At the r2SCAN+U level, tetragonal EuIrNSi [P4/nmm] shows a mean atomic spin moment of europium including its induced spin density of 6.97 μB.
According to r²SCAN, a neutral O monovacancy (VO) in orthorhombic AlCsO4Te [Cmc2_1] (O-rich conditions) has an E_f of 2.6 eV.
At the r2SCAN+U level, triclinic AlBaCr2O8 [P1] (remark: has imaginary modes; without LO-TO splitting) shows a maximum zone-center phonon frequency (no LO-TO splitting) of 987 cm-1.
At the r2SCAN+rVV10 level, monoclinic Cs2PaSe6Y2 [C2/m] (remark: without LO-TO splitting) shows a maximum zone-center phonon frequency (no LO-TO splitting) of 206 cm-1.
At the RPBE level, monoclinic AuCl3 [P2_1/c] (remark: it relaxed far from the starting structure) shows an a-axis lattice constant of 7.765 Å, a unit-cell parameter b of 12.922 Å, a unit-cell edge length c of 8.067 Å and a beta of 117.90 °. In the lab, it shows a = 6.57, b = 11.04, c = 6.44 Å (X-ray cell quoted from Acta Cryst. 11, on the paper's own axes).
At the r²SCAN level, melt-quenched amorphous Zn–Ge–In–Sn–O (24.7 at.% Zn, 9.4 at.% Ge, 6 at.% In, 2.6 at.% Sn and 57.4 at.% O) (remark: a learned potential made the glass) shows a low-frequency dielectric constant of 12.3.
At the r2SCAN with HSE06 band edges level, the Sm–Cd2SeTe(001) interface (remark: this method failed a lab check: a barrier's change between two contacts on one III–V crystal; this method failed a lab check: a barrier's change between two nitrides or other such compounds on Si or Ge; 4f levels left out) shows an electron Schottky barrier of -0.00544 eV and a hole Schottky barrier of 1.10 eV.
At the SevenNet-0 (machine-learned potential) level, orthorhombic InSb [Cmcm] ((010) biaxial strain, ε = +2.4%) (remark: doubtful) shows a lowest Γ-point phonon frequency excluding acoustic modes (imaginary reported as negative) of 11.88 cm-1.